Measured properties

Experiments find that U5B24Mo10 (Pmmn, Z = 2, diffraction) has a volume of the unit cell of 813.9 Å³.